First-principles data

Cu₂InGaS₄ (space group I4̄), applied [001]–[110] shear of +1.8% / PET-OMat-S (machine-learned potential) / lowest zone-centre optic mode frequency (negative when imaginary): 69.15 cm⁻¹
FeCo₂Ga₃ (space group P4/mmm) / PBEsol / lowest zone-centre optic mode frequency (negative when imaginary): 127.5 cm⁻¹
Li₂ClBr (space group P4̄m2), pressure: 2 GPa / r²SCAN+D3(BJ) / lowest zone-centre optic mode frequency (negative when imaginary): 85.22 cm⁻¹ / mean clamped-ion dielectric constant: 2.646 / long-wavelength index of refraction (isotropic average): 1.627 / optical birefringence (extraordinary minus ordinary): -0.001
SnSb₄Se₇ (space group P3̄m1) / r²SCAN+rVV10 / lowest zone-centre optic mode frequency (negative when imaginary): 16.65 cm⁻¹
CaAl₂O₄ (space group P2₁/m) / r2SCAN / lowest zone-centre optic mode frequency (negative when imaginary): 157.1 cm⁻¹
LaGeNO₂ (space group Imma) / PBEsol / lowest zone-centre optic mode frequency (negative when imaginary): 85.51 cm⁻¹
FeSi-type RuSi, -3% biaxial strain parallel to (111) / PET-MAD-S 1.6 (machine-learned potential) / lowest zone-centre optic mode frequency (negative when imaginary): 124.9 cm⁻¹
Zr₅NbC₆ (space group C2/m) / PET-OMat-S (machine-learned potential) / lowest zone-centre optic mode frequency (negative when imaginary): 167.6 cm⁻¹
CaFeSn₂ (space group Cmcm) / PET-OMat-S (machine-learned potential) / lowest zone-centre optic mode frequency (negative when imaginary): -58.13 cm⁻¹
NbN (space group Pm3̄m) / LDA / lowest zone-centre optic mode frequency (negative when imaginary): 170.6 cm⁻¹
ScRh₂Ni (space group P4/mmm) / HSE06 / lowest zone-centre optic mode frequency (negative when imaginary): 158.1 cm⁻¹
Sb₃Se₂ (space group R3̄m), -3.6% biaxial strain parallel to (0001), zero out-of-plane strain / r2SCAN / lowest zone-centre optic mode frequency (negative when imaginary): 38.67 cm⁻¹
GaO (space group Imm2) / r2SCAN / lowest zone-centre optic mode frequency (negative when imaginary): 138.9 cm⁻¹
SrZrSe2 (space group P63/mmc) / SevenNet-l3i5 (machine-learned potential) / lowest zone-centre optic mode frequency (negative when imaginary): 53.43 cm⁻¹
15R-SiC (space group R3m), at 15 GPa / PBEsol / lowest zone-centre optic mode frequency (negative when imaginary): 161.1 cm⁻¹ / mean clamped-ion dielectric constant: 7.049 / long-wavelength index of refraction (isotropic average): 2.655 / optical birefringence (extraordinary minus ordinary): 0.054 [experiment: SiC (15-layer polytype, R3m): size of the birefringence = 0.0474 (doped, at 584 nm, interference fringes in a prism); SiC (15R, R3m) at ambient pressure: electronic permittivity = 6.52 (in the basal plane, 300 K), refractive index = 2.65 (in the basal plane)]
InGaZnO4 (space group R3m), +1.5% uniaxial strain along [1-100] / PBEsol / lowest zone-centre optic mode frequency (negative when imaginary): 86.42 cm⁻¹
Mo2GeSi3 (space group P4/mmm) / PET-OMAD-S (machine-learned potential) / lowest zone-centre optic mode frequency (negative when imaginary): 156.6 cm⁻¹
BaPdAgGa (space group R3m) / HSE12s / lowest zone-centre optic mode frequency (negative when imaginary): 52.53 cm⁻¹
wurtzite ZnO, applied [11̄00]–[112̄0] shear of +3% / HSE06 / lowest zone-centre optic mode frequency (negative when imaginary): 97.36 cm⁻¹
NO2 (space group Im-3), at 3 GPa / HSE06+D3 / lowest zone-centre optic mode frequency (negative when imaginary): 76.89 cm⁻¹
Ag2HgGeS4 (space group I-42m) / PBEsol / lowest zone-centre optic mode frequency (negative when imaginary): 25.27 cm⁻¹
Sc₂Zr₂CoNiZn₂ (space group I4mm), pressure: 8 GPa / r2SCAN / lowest zone-centre optic mode frequency (negative when imaginary): 97.90 cm⁻¹
Mg₂Hg₂S₃Se (space group R3m), -3% biaxial strain parallel to (112̄0), zero out-of-plane strain / MACE-MPA-0 (machine-learned potential) / lowest zone-centre optic mode frequency (negative when imaginary): 15.12 cm⁻¹
ZrAl₂Ga (space group I4/mmm) / r2SCAN / lowest zone-centre optic mode frequency (negative when imaginary): 69.83 cm⁻¹